Calculated properties

1. K2LiPuCl5 in Cmc21: r2SCAN+U K 3p orbital occupancy per atom 5.9, mean energy of the filled potassium 3p states measured from the valence band edge -15.78 eV, Pu 6d orbital occupancy per atom 1.0, mean energy of the filled plutonium 6d states measured from the valence band edge -6.12 eV, Pu 5f orbital occupancy per atom 6.0, mean energy of the filled plutonium 5f states measured from the valence band edge -0.51 eV
2. Ti3O in P-31c, #163: DFT-r2SCAN mean interband ε″ (800–2500 nm) 37
3. CsAgBr2 in P4/nmm: mBEEF volume per atom 38 Å³ per atom [lab value: CsAgBr2 (Cmcm): volume = 33.86 Å³/atom (diffraction)]
4. Sc2NbRu3 in Cmmm: DFT-r2SCAN R(450 nm) 53 %, R(550 nm) 54 %, R(633 nm) 56 %, R(650 nm) 56 %
5. Sn2Ta2O7 in Fd-3m: r2SCAN0 ΔH_f -2.3 eV atom⁻¹
6. Cd31CmAsTe23S8 in Cm: r2SCAN+rVV10 ΔH_f -0.6 eV atom⁻¹
7. NiPt2Sn4 in R-3m, 119Sn Mössbauer spectrum: DFT-r2SCAN mean IS (vs. CaSnO3 or SnO2) 1.91 mm/s
8. TiSe2 in Fd-3m, element: Mg: r2SCAN+rVV10 calculated band gap after filling with magnesium 0.00 eV
9. SnMn2NiO6 in P1, #1: r2SCAN+U C24 6.5 GPa, C25 1.9 GPa, C26 -3.9 GPa, C34 19.0 GPa, C35 3.4 GPa, C36 -0.2 GPa
10. Pb6SeS5 in C2/m, #12: r2SCAN+rVV10 average Bader charge of Pb 1.04 e, average Bader charge of Se -0.95 e, average Bader charge of S -1.05 e
11. Sn4In4Mg in I4/mmm, #139: DFT-r2SCAN average atomic basin volume of magnesium from Bader analysis 8.3 Å3, average atomic basin volume of indium from Bader analysis 26.1 Å3, average atomic basin volume of tin from Bader analysis 30.7 Å3
12. Cd3Se3O10 in P21, #4: DFT-r2SCAN ΔH_f -1.1 eV atom⁻¹
13. C49 HfSi2 in Cmcm, at 8 GPa: DFT-r2SCAN volume per atom 15 Å³ per atom [lab value: HfSi2 (Cmcm) at ambient pressure: volume = 16.23 Å³/atom (diffraction)]
14. AlAgTe2 in Pmn21, #31: PET-OMat-S (machine-learned potential) volume per atom 32 Å³ per atom [lab value: AlAgTe2 (I-42d): volume = 29.31 Å³/atom (diffraction)]
15. TaAg3S3Se in R3m, #160: DFT-PBEsol orientationally averaged refractive index in the long-wavelength limit 2.292, linear birefringence (e-ray index minus o-ray index) -0.031
16. Rh4CuCoTi6 in I4/mmm, #139: DFT-PBEsol volume per atom 14 Å³ per atom